Computed values

We ran r²SCAN+U ΔSCF, scaled to measurement on SrLi2O2 (Pnma, No. 62) and found that its est. first 4f-to-5d transition energy of Ce(III) in absorption is 3.00 eV.
We ran PBEsol ΔSCF, scaled to measurement on Sr2CaAlO4F (P4/mbm) and found that its est. first 4f-to-5d transition energy of Ce(III) in absorption is 3.15 eV.
We ran PBEsol ΔSCF, scaled to measurement on β-Lu2Si2O7 and found that its est. first 4f-to-5d transition energy of Ce(III) in absorption is 3.54 eV.
We ran PBEsol ΔSCF, scaled to measurement on Al5Gd3O12 garnet and found that its est. first 4f-to-5d transition energy of Ce(III) in absorption is 2.58 eV.